DFT results

formula	space group	case	expt.	theory	result
α-aluminum hydride (AlH3)	-	P = 6 GPa	AlH3 (R-3c) at ambient pressure: standard entropy = 7.18 cal/(mol K) (298 K)	LDA	entropy at 298.15 K 28.668 J/(mol K)
Rb2Pt3Se4	Fmmm	element: Rb	-	a learned potential, harmonic, on a structure that the potential relaxed and DFT didn't	ratio of the lowest phonon gap's upper edge to its lower (1 if there is no gap) by a learned potential 1.26; zero-point energy by a learned potential 24.0 meV per atom; vibrational entropy at 298 K by a learned potential 380.7 J/(mol K); mean frequency of Rb's vibrations by a learned potential 65 cm⁻¹; root-mean-square displacement of Rb along one axis at 298 K by a learned potential 0.162 Å
Rh2As	Fm-3m	-	-	r2SCAN, harmonic, at constant volume	harmonic heat capacity at 298 K by r2SCAN 69.6 J/(mol K)
AlB2-type yttrium diboride (YB2)	-	-	linear thermal expansion coefficient = 9.4 10⁻⁶/K (in the basal plane, 300 to 900 K)	PBEsol	mean linear thermal expansion coefficient at 300 K 5.913 10⁻⁶/K; mean Grüneisen parameter at 300 K 1.203; heat capacity at constant pressure at 300 K 54.72 J/(mol K); entropy at 298.15 K 45.96 J/(mol K)
LiPdH	P4/mmm	element: Pd	-	a learned potential, harmonic, on a structure that the potential relaxed and DFT didn't	ratio of the lowest phonon gap's upper edge to its lower (1 if there is no gap) by a learned potential 1.42; zero-point energy by a learned potential 92.4 meV per atom; vibrational entropy at 298 K by a learned potential 56.4 J/(mol K); mean frequency of Pd's vibrations by a learned potential 129 cm⁻¹; root-mean-square displacement of Pd along one axis at 298 K by a learned potential 0.081 Å
NaScS2	R-3m	-	-	PBEsol	mean linear thermal expansion coefficient at 300 K 16.59 10⁻⁶/K; mean Grüneisen parameter at 300 K 1.428; heat capacity at constant pressure at 300 K 93.24 J/(mol K); entropy at 298.15 K 110.36 J/(mol K)
K2TaSbO6	Fm-3m	element: Sb	-	r2SCAN, harmonic	ratio of the lowest phonon gap's upper edge to its lower (1 if there is no gap) by r2SCAN 1.17; zero-point energy by r2SCAN 63.4 meV per atom; vibrational entropy at 298 K by r2SCAN 196 J/(mol K); mean frequency of Sb's vibrations by r2SCAN 251 cm⁻¹; mean force constant of Sb by r2SCAN 544 N/m; root-mean-square displacement of Sb along one axis at 0 K by r2SCAN 0.026 Å
Y5Ge3	P6_3/mcm	-	-	PET-OMAD, quasi-harmonic to first order, at constant pressure, on a structure that the potential relaxed and DFT didn't	heat capacity at constant pressure at 300 K by a learned potential 194.4 J/(mol K)
β-TiCu4	-	-	melting point = 890 °C (β, incongruent, peritectic)	PET-MAD corrected by r2SCAN, by thermodynamic integration	heat of fusion by a potential corrected by DFT 69.5 kJ/mol; change of volume on melting by a potential corrected by DFT 4.6 %; melting point 1229 K
ilmenite NiTiO3	R-3	-	standard entropy = 85.8 J/(mol K) (298 K), heat capacity = 99.25 J/(mol K) (298 K)	harmonic phonons (r2SCAN+U, with PBEsol+U's Born charges)	ratio of the lowest phonon gap's upper edge to its lower (1 if there is no gap) by r2SCAN+U 1; zero-point energy by r2SCAN+U 70.4 meV per atom; vibrational entropy at 298 K by r2SCAN+U 82.0 J/(mol K); harmonic heat capacity at 298 K by r2SCAN+U 93.5 J/(mol K)
water (H2O)	Pca2_1	-	-	r2SCAN+rVV10, harmonic	ratio of the lowest phonon gap's upper edge to its lower (1 if there is no gap) by r2SCAN 1.7; zero-point energy by r2SCAN 237.4 meV per atom; vibrational entropy at 298 K by r2SCAN 31.5 J/(mol K)
LaRuSi3	I4mm	-	-	PBEsol, quasi-harmonic to first order, at constant pressure, with the electrons' part, if any	heat capacity at constant pressure at 300 K by PBEsol 114.5 J/(mol K)
ZrP2O6	R-3	-	-	r2SCAN, harmonic	ratio of the lowest phonon gap's upper edge to its lower (1 if there is no gap) by r2SCAN 1.08; zero-point energy by r2SCAN 89.9 meV per atom; vibrational entropy at 298 K by r2SCAN 154.8 J/(mol K); harmonic heat capacity at 298 K by r2SCAN 148.5 J/(mol K)
body-centered cubic molybdenum (Mo)	-	-	linear thermal expansion coefficient = 4.9 10⁻⁶/K (fiber), Grüneisen parameter = 1.63 (bcc), heat capacity = 24.1 J/(mol K) (298.15 K, evaluated compilation), standard entropy = 28.77 J/(mol K) (298 K)	PBEsol	mean linear thermal expansion coefficient at 300 K 4.935 10⁻⁶/K; mean Grüneisen parameter at 300 K 1.632; heat capacity at constant pressure at 300 K 23.77 J/(mol K); entropy at 298.15 K 28.67 J/(mol K)
alpha-nickel(II) sulfide (NiS)	-	-	NiS (R3m): standard entropy = 53 J/(mol K) (298.15 K, evaluated compilation)	PET-OMAD-S (machine-learned potential)	entropy at 298.15 K 64.80 J/(mol K)
L12 scandium trialuminide (ScAl3)	-	-	linear thermal expansion coefficient = 16 10⁻⁶/K (polycrystal, 298 to 1173 K, push-rod dilatometry)	PBE	lowest optical phonon at the zone centre (negative if imaginary) 230.3 cm⁻¹; mean linear thermal expansion coefficient at 300 K 13.37 10⁻⁶/K; mean Grüneisen parameter at 300 K 1.608; heat capacity at constant pressure at 300 K 91.96 J/(mol K); entropy at 298.15 K 96.44 J/(mol K)
rubidium (Rb)	Im-3m	P = 6 GPa	Rb (Im-3m) at ambient pressure: heat capacity = 31 J/(mol K) (298 K); Rb (bcc, Im-3m) at ambient pressure: standard entropy = 18.22 cal/(mol K)	LDA	heat capacity at constant pressure at 300 K 25.42 J/(mol K); entropy at 298.15 K 60.13 J/(mol K)
Ba3Au2	P4/mbm	-	-	a learned potential, harmonic, at constant volume, on a structure that the potential relaxed and DFT didn't	harmonic heat capacity at 298 K by a learned potential 123.5 J/(mol K)
Ba2Mg17	R-3m	-	melting point = 707 °C	PET-MAD, by thermodynamic integration	melting point by a universal potential 1030 K; heat of fusion by a universal potential 238 kJ/mol; change of volume on melting by a universal potential 4.6 %
CaBGeH	P3m1	-	-	PBEsol	entropy at 298.15 K 71.36 J/(mol K)
NbMo2B6	R-3m	-	-	PET-OMAD-S (machine-learned potential)	mean linear thermal expansion coefficient at 300 K 9.645 10⁻⁶/K; mean Grüneisen parameter at 300 K 2.405; heat capacity at constant pressure at 300 K 156.06 J/(mol K); entropy at 298.15 K 144.72 J/(mol K)
K4H3Cl	Pm-3m	-	-	PBEsol	mean electronic relative permittivity 2.698; mean Grüneisen parameter at 300 K 1.345; heat capacity at constant pressure at 300 K 176.24 J/(mol K); entropy at 298.15 K 247.68 J/(mol K); long-wavelength refractive index (mean over directions) 1.643; birefringence (extraordinary less ordinary index) 0.000
layered perovskite distrontium ruthenate	-	-	Sommerfeld coefficient = 38.01 mJ/(mol K²) (normal state)	PBEsol+DMFT at 600 K, paramagnetic	mass enhancement by DMFT 2.2; electronic heat capacity coefficient γ by DMFT, per formula unit 21.1 mJ/(mol K²); largest instantaneous local moment along one axis by DMFT 1.79 μB; paramagnet's largest lasting local moment along one axis by DMFT 1.0 μB; paramagnet's gap by DMFT 0.0 eV
face-centered cubic palladium (Pd)	-	P = 8 GPa	Pd (Fm-3m) at ambient pressure: linear thermal expansion coefficient = 11.7 10⁻⁶/K (cold worked), standard entropy = 37.6 J/(mol K) (298.15 K, evaluated compilation); Pd (fcc, Fm-3m) at ambient pressure: Grüneisen parameter = 2.23 (298 K, from expansion, compressibility and heat capacity), heat capacity = 6.21 cal/(mol K)	PBE	mean linear thermal expansion coefficient at 300 K 9.523 10⁻⁶/K; mean Grüneisen parameter at 300 K 2.151; heat capacity at constant pressure at 300 K 25.51 J/(mol K); entropy at 298.15 K 35.60 J/(mol K)
RbTe4	P21/c	-	-	a learned potential, harmonic, on a structure that the potential relaxed and DFT didn't	ratio of the lowest phonon gap's upper edge to its lower (1 if there is no gap) by a learned potential 1.09; zero-point energy by a learned potential 15.1 meV per atom; vibrational entropy at 298 K by a learned potential 265.0 J/(mol K)
GaBNP	P3m1	-	-	PBEsol	lowest optical phonon at the zone centre (negative if imaginary) 155.8 cm⁻¹; mean linear thermal expansion coefficient at 300 K 3.736 10⁻⁶/K; thermal expansion coefficient across the c axis at 300 K 4.120 10⁻⁶/K; thermal expansion coefficient along the c axis at 300 K 2.968 10⁻⁶/K; mean Grüneisen parameter at 300 K 0.797; heat capacity at constant pressure at 300 K 66.20 J/(mol K)
rhodium ditelluride (RhTe2)	Pnnm	-	-	PBEsol, quasi-harmonic to first order, at constant pressure	heat capacity at constant pressure at 300 K by PBEsol 74.1 J/(mol K)
LaSc3As4	Pm-3m	-	-	PBEsol	mean linear thermal expansion coefficient at 300 K 11.64 10⁻⁶/K; mean Grüneisen parameter at 300 K 1.613; heat capacity at constant pressure at 300 K 192.16 J/(mol K); entropy at 298.15 K 266.48 J/(mol K)
LaAgSb2	P4/nmm	at 2 GPa	LaAgSb2 (P4/nmm) at ambient pressure: linear thermal expansion coefficient = 15 10⁻⁶/K (single crystal, 300 K, capacitive dilatometry of Bud'ko et al.)	PBEsol	lowest optical phonon at the zone centre (negative if imaginary) 57.36 cm⁻¹; mean linear thermal expansion coefficient at 300 K 12.01 10⁻⁶/K; mean Grüneisen parameter at 300 K 1.703; heat capacity at constant pressure at 300 K 99.84 J/(mol K); entropy at 298.15 K 171.96 J/(mol K)
OsSbS	P2_1/c	element: Sb	-	r2SCAN, harmonic	ratio of the lowest phonon gap's upper edge to its lower (1 if there is no gap) by r2SCAN 1.27; zero-point energy by r2SCAN 41.6 meV per atom; vibrational entropy at 298 K by r2SCAN 81.6 J/(mol K); mean frequency of Sb's vibrations by r2SCAN 168 cm⁻¹; mean force constant of Sb by r2SCAN 221 N/m; root-mean-square displacement of Sb along one axis at 0 K by r2SCAN 0.0304 Å
TlSrI3	R3c	-	-	a learned potential, harmonic, at constant volume, on a structure that the potential relaxed and DFT didn't	harmonic heat capacity at 298 K by a learned potential 123.5 J/(mol K)
LiCoAs	Pnma	element: Li	-	a learned potential, harmonic, at constant volume, on a structure that the potential relaxed and DFT didn't	harmonic heat capacity at 298 K by a learned potential 66.3 J/(mol K)